With r2SCAN+U, we obtain for LiTb$_{2}$FeO$_{6}$ (space group R$\bar{3}$, #148) a minimum Fe–O interatomic distance of 1.84 angstrom, a minimum Li–O interatomic distance of 1.99 angstrom and a minimum Tb–O interatomic distance of 2.26 angstrom.
Calculations on trigonal La<sub>4</sub>S<sub>2</sub>Br<sub>3</sub> (space group P-3m1, #164) with vdW-DF3-opt2 yield a ΔE<sub>f</sub> of -1.97 eV/atom.
Calculations on Zn2GeSiN4 (space group Pm) (on the lattice of Zn2SnSiN4) with r²SCAN yield an average nearest-neighbor distance ⟨d<sub>NN</sub>⟩ of 1.837 angstrom and a Ge-site bond length averaged over the 4 nearest neighbours of 1.937 angstrom.
With r²SCAN, we obtain for Co–Fe–Ti–Nb glass (50 at.% Co, 21 at.% Fe, 17 at.% Ti and 12 at.% Nb) (remark: a learned potential made the glass; some cells are partly ordered) a mass per unit volume of 7.85 g/cm³.
With r²SCAN, we obtain for tetragonal Zn<sub>3</sub>Pt<sub>4</sub>Sr<sub>2</sub>Si (space group P-4m2, #115) a shear modulus of elasticity of 25.8 GPa, a tensile modulus of 71.6 GPa, a Poisson ratio of 0.39, a theoretical density of 10.2 g/cm³, a B of 104 GPa and a universal elastic anisotropy (A<sub>U</sub>) of 0.82.
With r²SCAN, we obtain for a random substitutional alloy of Cr<sub>0.5</sub>V<sub>0.5</sub>B (space group Cmcm, #63) a ΔH<sub>mix</sub> of 2.1 meV/atom, an interaction parameter Ω of 0.017 eV per shared site, a theoretical density of 6.02 g/cm³ and an excess volume over the linear Vegard interpolation between end members of -0.3 %.
With r2SCAN0, we obtain for monoclinic gadolinium calcium oxyborate (space group Cm, #8) a calculated band gap of 7.27 eV.
Calculations on a substitutional Al impurity at the Mg site in tetragonal MgCu<sub>2</sub>GeTe<sub>4</sub> (space group I-42m, #121) with r2SCAN+rVV10 with HSE06 band edges yield an E(+/0) - E<sub>VBM</sub> of 0.85 eV and an E<sub>CBM</sub> - E(+/0) of 0.03 eV.
Calculations on a missing O atom in cubic lithium oxide (space group Fm-3m, #225) with r2SCAN with HSE06 band edges (remark: further charges may be stable) yield an E(2+/+) - E<sub>VBM</sub> of 2.12 eV, an E<sub>CBM</sub> - E(2+/+) of 4.54 eV, an E(+/0) - E<sub>VBM</sub> of 3.79 eV and an E<sub>CBM</sub> - E(+/0) of 2.87 eV.
Calculations on orthorhombic Ge<sub>2</sub>Si<sub>2</sub>C (space group Imm2, #44) (ε<sub>biax</sub> = -1.2% in the (100) plane) with r²SCAN yield a volume per atom of 16.7 Å³/atom.
Calculations on tetragonal In<sub>2</sub>Rh (space group I4/mcm, #140) with PBEsol yield a compression modulus of 96 GPa.
With r2SCAN+rVV10, we obtain for tetragonal ordered Hg<sub>0.5</sub>Zn<sub>0.5</sub>Te (space group I-42d, #122) (evaluated at temperature T = 300 K) a lattice thermal conductivity κ<sub>L</sub> in the a direction of 1.0 W m-1 K-1, a κ<sub>lat</sub> (b axis) of 1.0 W m-1 K-1 and a κ<sub>L</sub> along c of 1.1 W m-1 K-1.
Calculations on the neutral Bi self-interstitial in monoclinic BiFeLaBaO<sub>6</sub> (space group Cm, #8) (periodic cell with 30 atoms) with PBEsol+DMFT yield a maximum dynamically screened moment of a d shell in the paramagnetic state of 4.372 Bohr magnetons and a maximum instantaneous local moment of a d shell of 4.445 Bohr magnetons.
With r²SCAN, we obtain for orthorhombic Ag<sub>6</sub>CaSr<sub>5</sub> (space group Immm, #71) a spectral position of the reflectivity minimum of 660 nm and a reflectivity at the bottom of the spectral dip of 37 %.
Calculations on triclinic IrKH<sub>2</sub>Cl<sub>8</sub> (space group P-1, #2) with HSE06 yield a maximum magnitude of the atomic-sphere moment μ(Ir) of 0.98 Bohr magnetons and a maximum magnitude of the atomic-sphere moment μ(Cl) of 0.13 Bohr magnetons.
With HSEsol, we obtain for cubic BeCd<sub>3</sub>Te<sub>4</sub> (space group P-43m, #215) a volume per atom of 30.5 Å³/atom.
Calculations on monoclinic Zn<sub>3</sub>Cu<sub>8</sub> (space group C2/m, #12) with r²SCAN yield a second-order elastic constant C<sub>11</sub> of 218 GPa, a second-order elastic constant C<sub>12</sub> of 133 GPa, a second-order elastic constant C<sub>13</sub> of 92.4 GPa, a second-order elastic constant C<sub>22</sub> of 177 GPa, a second-order elastic constant C<sub>23</sub> of 132 GPa and a second-order elastic constant C<sub>33</sub> of 217 GPa.
Calculations on a substitutional F impurity at the S site in monoclinic Ca<sub>5</sub>SrS<sub>6</sub> (space group C2/m, #12) (Wyckoff 8j, x = 0.24, y = 0.33, z = 0.75) with r2SCAN with HSE06 band edges yield an E(+/0) - E<sub>VBM</sub> of 3.38 eV and an E<sub>CBM</sub> - E(+/0) of 0.05 eV.
Calculations on cubic sodium thioantimonate with PBEsol+D3(BJ) yield a volume per atom of 20.8 Å³/atom. Experiment gives Na3SbS4 (P-421c) a volume of 23.39 Å³/atom (diffraction).
With HSE06 + SOC, we obtain for hole carriers in rhombohedral Ga<sub>2</sub>CaAs<sub>2</sub>O<sub>7</sub> (space group R32, #155) a thermopower at 900 K for a doping level of 1e+18 cm⁻³ of 839 uV/K, a thermopower at 900 K for a doping level of 1e+19 cm⁻³ of 641 uV/K, a thermopower at 900 K for a doping level of 1e+20 cm⁻³ of 442 uV/K and a thermopower at 900 K for a doping level of 1e+21 cm⁻³ of 243 uV/K.
Calculations on Tm/ZnTe(110) with r2SCAN with HSE06 band edges (remark: this method failed a lab check: a barrier's change between two contacts on one III–V crystal; this method failed a lab check: a barrier's change between two nitrides or other such compounds on Si or Ge; 4f levels left out) yield a Schottky barrier height for electrons of 0.696 eV and a Schottky barrier height for holes of 1.26 eV.
With r²SCAN, we obtain for the complex formed by a substitutional Ca impurity at the Hf site and a substitutional Sn impurity at the Hf site in monoclinic hafnia (space group P2<sub>1</sub>/c, #14) (remark: some electrons of Ca_Hf–Sn_Hf(-4) may be the host's own) a metastable E(3−/4−) - E<sub>VBM</sub> of 3.92 eV.
With r²SCAN, we obtain for MgNiGa (space group Imma) a D(E<sub>F</sub>) of 0.29 per eV per atom.
With r2SCAN with HSE06 band edges, we obtain for the O self-interstitial in tetragonal Al<sub>7</sub>Sr<sub>6</sub>O<sub>16</sub>F (space group I-42d, #122) (under the most favorable growth conditions for the defect) a defect formation energy ΔH<sub>D</sub>,q (q = +1, E<sub>F</sub> = E<sub>V</sub>) of 1.11 eV, a defect formation energy ΔH<sub>D</sub>,q (q = 0, E<sub>F</sub> = E<sub>V</sub>) of 1.81 eV and a defect formation energy ΔH<sub>D</sub>,q (q = -2, E<sub>F</sub> = E<sub>V</sub>) of 7.87 eV.